{"compound": "ordered Ga0.5Al0.5S", "space_group": "P3m1", "method": "HSE06 hybrid DFT", "theoretical bandgap energy [eV]": 2.1}
{"compound": "BiO8SmV2", "space_group": "I4132", "method": "HSE06 hybrid DFT", "remark": "4f levels left out", "theoretical bandgap energy [eV]": 4.0}
{"compound": "Au3Cs", "space_group": "R-3m", "method": "r2SCAN meta-GGA", "theoretical bandgap energy [eV]": 0.0}
{"compound": "lanthanum nickel carbide", "space_group": "Cc", "experimental value": "LaNiC2 (Amm2): band gap 0 eV (a metal, no gap)", "method": "r2SCAN meta-GGA", "theoretical bandgap energy [eV]": 0.0}
{"compound": "Ca2P2Zn", "space_group": "I4/mmm", "method": "DFT (PBE)", "theoretical bandgap energy [eV]": 0.4}
{"compound": "Co3Mo", "space_group": "Pm-3m", "system": "(111) surface plane, 4.1 Å thin film", "method": "DFT (PBE)", "theoretical bandgap energy [eV]": 0.0}
{"compound": "CsCl-type LiMg", "method": "r²SCAN+rVV10", "theoretical bandgap energy [eV]": 0.0}
{"compound": "c-boron arsenide", "system": "[001] axis strained by +2.4%, remaining dimensions unchanged", "experimental value": "unstrained BAs (cubic, F-43m): band gap 1.81 eV", "method": "DFT-LDA", "theoretical bandgap energy [eV]": 0.9}
{"compound": "MgZnSSe", "space_group": "R3m", "method": "DFT (PBEsol)", "theoretical bandgap energy [eV]": 1.6}
{"compound": "alpha-germanium monotelluride", "system": "at 3 GPa", "experimental value": "GeTe (distorted rock salt, R3m) at ambient pressure: band gap 0.6 eV", "method": "DFT (PBE)", "theoretical bandgap energy [eV]": 0.2}
{"compound": "Au3CdSn", "space_group": "P3m1", "system": "under +2.4% shear between [11-20] and [0001]", "method": "AM05", "theoretical bandgap energy [eV]": 0.0}
{"compound": "CsNaCl2", "space_group": "R-3m", "method": "r²SCAN+rVV10", "theoretical bandgap energy [eV]": 5.2}